Calculated properties

With r2SCAN+rVV10, we obtain for HfTi₃ in P6₃/mmc, No. 194 a shear modulus of 54 GPa and a Young's modulus of 140 GPa. With DFT (r2SCAN), we obtain for NaAgGa₂O₄ in P-3m1, No. 164 a shear modulus of 54 GPa and a Young's modulus of 144 GPa. Calculations on Ca3La2Fe2Nb2As2N6S in I4/mmm with DFT-PBEsol yield a shear modulus of 64 GPa and a Young's modulus of 159 GPa. Calculations on PdAgSn₂ in P-3m1, No. 164 with DFT (r2SCAN) yield a shear modulus of 22.9 GPa, a Young's modulus of 63.1 GPa, a Poisson ratio of 0.38, a density of 8.70 g/cm³, a hydrostatic bulk modulus of 84.7 GPa and a universal anisotropy index of 3.5. With r2SCAN+rVV10, we obtain for CdMnGa₄S₈ in P-4, No. 81 a shear modulus of 24 GPa and a Young's modulus of 61 GPa. Calculations on ScTiCu₄ZnAl in P4/mmm, No. 123 with DFT (r2SCAN) yield a shear modulus of 59.0 GPa, a Young's modulus of 154 GPa, a Poisson ratio of 0.30, a density of 6.59 g/cm³, a hydrostatic bulk modulus of 129 GPa and a universal anisotropy index of 1.6. With DFT (r2SCAN), we obtain for Nb₃Mn₂Ru in P4/mmm, No. 123 a shear modulus of 94.8 GPa, a Young's modulus of 251 GPa, a Poisson ratio of 0.32, a density of 9.20 g/cm³, a hydrostatic bulk modulus of 239 GPa and a universal anisotropy index of 0.35. With r2SCAN+rVV10, we obtain for Nb₅Al₂C₃ in R-3m, No. 166 a shear modulus of 137 GPa and a Young's modulus of 336 GPa. With r2SCAN+rVV10, we obtain for zinc-blende MnTe a shear modulus of 12 GPa and a Young's modulus of 32 GPa. In experiments on MnTe (F-43m), the Young's modulus is 34 GPa (film, nanoindentation on the). Calculations on Sc3Pd2Pt in P4/mmm with DFT (r2SCAN) yield a shear modulus of 42.4 GPa, a Young's modulus of 115 GPa, a Poisson ratio of 0.35, a density of 8.43 g/cm³, a hydrostatic bulk modulus of 131 GPa and a universal anisotropy index of 0.11. With r2SCAN+U, we obtain for Ba₂CrSnO₆ in I4/mmm, No. 139 a shear modulus of 108 GPa, a Young's modulus of 266 GPa, a Poisson ratio of 0.23, a density of 6.87 g/cm³, a hydrostatic bulk modulus of 164 GPa and a universal anisotropy index of 0.03. With r2SCAN+rVV10, we obtain for Mg2CdSeS2 in Cmc21 a shear modulus of 17.8 GPa, a Young's modulus of 48.3 GPa, a Poisson ratio of 0.36, a density of 3.45 g/cm³, a hydrostatic bulk modulus of 58.0 GPa and a universal anisotropy index of 0.12. With DFT (r2SCAN), we obtain for FeCo4Ni8 in C2/m a shear modulus of 91 GPa and a Young's modulus of 240 GPa. Calculations on TiNbO₄ in Cm, No. 8 with r2SCAN+U yield a shear modulus of 95.9 GPa, a Young's modulus of 251 GPa, a Poisson ratio of 0.31, a density of 5.05 g/cm³, a hydrostatic bulk modulus of 216 GPa and a universal anisotropy index of 0.91.